We ran GLLB-SC on PbIBr2 (C2/m) (remark: doubtful) and found that its CBM effective mass is 1.01 mₑ. When BaMnB2O5 (P21/c) is calculated with r²SCAN+U, the volume is 13 Å³/atom. We ran r²SCAN on CaAg2Ge2 (P4/nmm) and found that its average volume of calcium atoms by Bader partitioning is 14.9 Å3, its average volume of silver atoms by Bader partitioning is 22.0 Å3 and its average volume of germanium atoms by Bader partitioning is 22.3 Å3. When a native O interstitial in Sm2CoScO6 (P2_1/c) is calculated with r²SCAN with HSE06 band edges (remark: further charges may be stable), the full width at half maximum of the emission band at 300 K for hole capture at charge -2 is 0.62 eV. We ran Meep, on PBEsol on MgNb2N3 (P6_3/mcm) (gap: HSE06, wavelength: 248, period: 100, width: 30, height: 150) and found that its ER of the wire-grid polarizer (WGP) at 248 nm is 53.2 dB and its TM transmittance of the wire-grid polarizer at 248 nm is 40 %. When Sr on Ag's site in Dy3AgGeS7 (P63) is calculated with HSE (remark: 4f levels left out), the transition level (−1/+1) above E_v is 2.41 eV and the transition level (−1/+1) below E_c is 0.52 eV. When La6SnAs2Se3 (C2/m) is calculated with r²SCAN+rVV10, the elastic constant C44 is 68.9 GPa, the elastic constant C55 is 31.1 GPa, the elastic constant C66 is 28.0 GPa, the elastic constant C15 is 20.0 GPa, the elastic constant C25 is -9.5 GPa and the elastic constant C35 is -7.3 GPa. We ran a dielectric-dependent hybrid+SOC on a LaxBi1−xInO3 (x = 0.5)/Y0.5Bi0.5Sc0.5In0.5O3 heterostructure, pseudomorphic on La0.5Bi0.5InO3(001) (remark: this method failed a lab check: barrier for electrons) and found that its barrier height for electrons going from La0.5Bi0.5InO3 to Y0.5Bi0.5Sc0.5In0.5O3 is 0.213 eV. When ZnIn2SnP4 (I-4) (bands: hse06, direction: fastest, kelvin: 300, field: 100, length: 50, height: 0.5) is calculated with ensemble Monte Carlo (on r²SCAN's valleys corrected by HSE06, with an input set by hand) (remark: with an input chosen by hand), the peak drift velocity v_p of electrons is 2.29 10⁷ cm/s, the E-field to attain 90% of max. electron velocity is 8.7 kV/cm, the field strength at which the electron drift velocity v_d peaks is 12 kV/cm, the drop in electron drift velocity from its peak to its value at twice the peak field is 23 %, the electron drift velocity under an applied field of 100 kV/cm is 0.92 10⁷ cm/s and the average carrier energy for electrons under a 100 kV/cm applied field is 0.822 eV. When 3R graphite (C) (uniaxially strained by +1.2% along [1-100]) is calculated with r²SCAN+rVV10, the volume is 9 Å³/atom. Measurements on unstrained C (R-3m) find a volume of 8.74 Å³/atom (diffraction). We ran HSE on Ir4Rh4Zn4Al3In (P-42m) and found that its computed E_gap is 0.0 eV. We ran r²SCAN+rVV10 on Ba2ZnBi2 (Ibam) and found that its one-dimensional rms displacement of Ba atoms at 0 K is 0.043 angstrom, its one-dimensional rms displacement of Zn atoms at 0 K is 0.050 angstrom and its one-dimensional rms displacement of Bi atoms at 0 K is 0.037 angstrom. We ran r²SCAN on Ag2Ga2Al3 (P-1) and found that its imaginary part of the interband dielectric function at 3 eV is 12 and its imaginary part of the interband dielectric function at 5 eV is 2.3. When C7H4BrNO3 (P21/c) is calculated with r²SCAN+rVV10, the conduction-band density-of-states effective mass is 7.8 mₑ, the effective density of states in the conduction band at 300 K is 5.5e+20 per cm³, the energy of the next conduction band above the lowest one is 0.00 eV, the hole eff. mass is 18 mₑ, the hole DOS mass m_dh is 21 mₑ and the 300 K effective density of valence-band states N_V is 2.3e+21 per cm³. When gurimite (Ba3V2O8) (-2% (0001) biaxial strain) is calculated with HSE, the volume is 16 Å³/atom. As measured, unstrained Ba3V2O8 (R-3m) has a volume of 15.88 Å³/atom (diffraction). We ran r²SCAN with HSE06's shift on amorphous Zr61Si20Ta19 oxide (remark: a learned potential made the glass) and found that its computed Tauc optical gap is 5.196 eV and its n at 633 nm is 2.002. When Pd5Mn2Sb (I4/mmm) is calculated with PET-OMat-S (machine-learned potential) (remark: not the ground state), the modulus of rigidity (Hill average) is 39.29 GPa, the Young's modulus (Voigt–Reuss–Hill average) is 106.5 GPa, the elastic constant C11 is 160.7 GPa, the elastic constant C12 is 91.96 GPa, the elastic constant C13 is 112.1 GPa and the elastic constant C33 is 157.8 GPa. When a neutral Sn vacancy in CoSn2 (I4/mcm) (Sn-rich) is calculated with r²SCAN, the E_f (unrelaxed) is 1.55 eV and the change in total magnetic moment is 0.0 μB. When CaSrZr2O6 (I-42m) (at 4 GPa) is calculated with GGA-PBEsol, the computed E_gap is 3.8 eV. We ran r²SCAN on Pd4Au3Ga2 (C2/m) and found that its number of electrons in occupied 4d states per Pd atom is 9.4, its band center ε_4d − E_F of occupied Pd states is -2.85 eV, its number of electrons in occupied 5d states per Au atom is 9.7, its band center ε_5d − E_F of occupied Au states is -4.46 eV, its number of electrons in occupied 4s states per Ga atom is 1.2 and its band center ε_4s − E_F of occupied Ga states is -6.89 eV. We ran r²SCAN on Ti3Nb3Bi2 (R32) and found that its logarithmic volume derivative of the magnetic moment is 2.70 and its inverse volume compressibility is 137 GPa. When Mn5Cr3O16 (Cm) is calculated with r²SCAN+U, the Curie temp. is 136 K, the magnetic transition temperature (MFA) is 249 K, the Weiss constant θ is 179 K, the magnon energy bandwidth is 108 meV, the spin wave stiffness D is 43 meV Å² and the magnetic exchange stiffness (A_ex) is 1.5 pJ/m. We ran r²SCAN on ScMg3 (Pm-3m) and found that its electric field gradient (EFG) V_zz at scandium nuclei is 0.00 ×10²¹ V/m², its electric field gradient (EFG) V_zz at magnesium nuclei is 0.86 ×10²¹ V/m², its quadrupole asymmetry parameter for magnesium is 0.00, its modulus of the magnesium nuclear quadrupole coupling e²Qq/h is 4.13 MHz and its highest zero-field quadrupole resonance frequency of the Mg nuclei is 1.24 MHz. When KPt6AgB2 (P6/mmm) is calculated with r²SCAN, the Fermi-level DOS projected onto Pt 5d orbitals (per eV per Pt atom) is 0.34, the Fermi-level DOS projected onto Ag 4d orbitals (per eV per Ag atom) is 0.033 and the Fermi-level DOS projected onto B 2p orbitals (per eV per B atom) is 0.16.